r²SCAN predicts that Ag1 Cu2 P1 Se4 (space group I-42m) has a ΔEf of -0.19 eV per atom.

revTPSS gives cuprous fluoride (space group F-43m) a ΔEf of -0.55 eV per atom.

HSE gives the tungsten titanium oxide WTi2O6 (space group P-31m) (remark: doubtful: it includes the strain energy of another functional's geometry) a ΔEf of -2.62 eV per atom.

r²SCAN predicts that Y2IrPt3Ga4 (space group P-4m2) has a ΔEf of -1.00 eV per atom.

r²SCAN gives the potassium strontium plutonium oxide KSr2PuO5 (space group Immm) a ΔEf of -2.87 eV per atom.

r2SCAN+U gives Cr1 In1 O6 Sb1 (space group P4_2nm) a ΔEf of -1.84 eV per atom.

PBE+D3 gives B2 TiFe a ΔEf of -0.47 eV per atom. In experiments on TiFe (Pm-3m), the formation enthalpy is -45 kJ/mol (at 298 K, by solution calorimetry).

r²SCAN predicts that TiMn intermetallic (space group Pm-3m) has a ΔEf of -0.12 eV per atom.